Experiment gives unstrained Ta (Im-3m) a resistivity of 13.5 μΩ cm (bulk), a resistivity of 13.1 μΩ cm (polycrystal, 293 K, handbook value) and an electron–phonon coupling constant of 0.69 (tunnelling). PBEsol predicts that body-centered cubic Ta (under biaxial strain of +0.5% in the (001) plane) has a phonon contribution to the basal-plane electrical resistivity at 300 K of 12.78 micro-ohm cm, a phonon resistivity ρ_ph parallel to c at T = 300 K of 12.47 micro-ohm cm, a λ_e-ph of 0.948 and an electronic mean free path ℓ at 300 K of 3.652 nm. Experimentally, In (I4/mmm) has a resistivity of 8.33 μΩ cm (in the basal plane, 298 K), a resistivity of 8 μΩ cm (tetragonal, single crystal, along c, 298 K) and an electron–phonon coupling constant of 0.81 (empirical value). PBEsol predicts that In (I4/mmm) has a phonon contribution to the basal-plane electrical resistivity at 300 K of 7.559 micro-ohm cm, a phonon resistivity ρ_ph parallel to c at T = 300 K of 8.080 micro-ohm cm, a λ_e-ph of 0.926 and an electronic mean free path ℓ at 300 K of 9.432 nm.